First-principles data

monoclinic Nb4Ta3W2 (C2/m) was studied in r²SCAN, where its K_0 equals 209 GPa.

orthorhombic ClCrO (Pmmn) was studied in r2SCAN+D3, where its K_0 equals 48 GPa. Experimentally, it has a bulk modulus of 29 GPa (orthorhombic FeOCl-type layered ambient phase, single crystal, single-crystal x-ray diffraction in diamond anvil cell).

Within r²SCAN, monoclinic BaPdSi4 (C2/m) is found to have a K_0 of 65 GPa.

orthorhombic AlMoN2Ti2 (Imm2) was studied in HSE06, where its K_0 equals 208 GPa.

hexagonal Ca4CuP3 (P63/mmc) was studied in r²SCAN, where its K_0 equals 52 GPa.

cubic CuMn2Te4 (Fd-3m) was studied in r2SCAN+rVV10, where its K_0 equals 58 GPa.

orthorhombic Co5PtTaTi (Pmm2) was studied in HSE06, where its K_0 equals 264 GPa.

Within r2SCAN+rVV10, rhombohedral Ga4HgSb4Te (R3m) is found to have a K_0 of 53 GPa.

Within r²SCAN, trigonal O6RuSrV (P3) is found to have a K_0 of 102 GPa.

tetragonal B2ReTi2 (P4/mbm) was studied in PBEsol, where its K_0 equals 268 GPa.

Within BEEF-vdW, cubic C4CdK2N4 (Fd-3m) is found to have a K_0 of 16 GPa.

Within PET-OMat-S (machine-learned potential), tetragonal MgNi2Sb2Ti (I-42d) is found to have a K_0 of 104 GPa.

Within r²SCAN, tetragonal Ni5WZn4 (P4/mmm) is found to have a K_0 of 188 GPa.

Within r²SCAN, orthorhombic Na2O2Pt (Immm) is found to have a K_0 of 79 GPa.

Within PBEsol, Au2AlGaO4 (R-3m) is found to have a K_0 of 183 GPa.

Within r2SCAN+rVV10, rhombohedral Bi2SbSe (R-3m) is found to have a K_0 of 61 GPa.

orthorhombic In2Pb2Sc5 (Cmce) was studied in r²SCAN, where its K_0 equals 68 GPa.

hexagonal CaGa2LaPd4 (P-6m2) was studied in r²SCAN, where its K_0 equals 76 GPa.

Within r2SCAN+rVV10, Eu4OI6 (P63mc) is found to have a K_0 of 31 GPa.

Within r²SCAN, tetragonal CuMgZr (I4mm) is found to have a K_0 of 76 GPa.

monoclinic Co3MgMnO8 (C2) was studied in r2SCAN+U, where its K_0 equals 116 GPa.

Sr2Ag4InSn3 (P-4m2) was studied in r²SCAN, where its K_0 equals 57 GPa.

Sr3AuAl3Ge2 (P-62m) was studied in r²SCAN, where its K_0 equals 57 GPa.

Within r²SCAN, monoclinic C7Nb10 (C2/m) is found to have a K_0 of 237 GPa.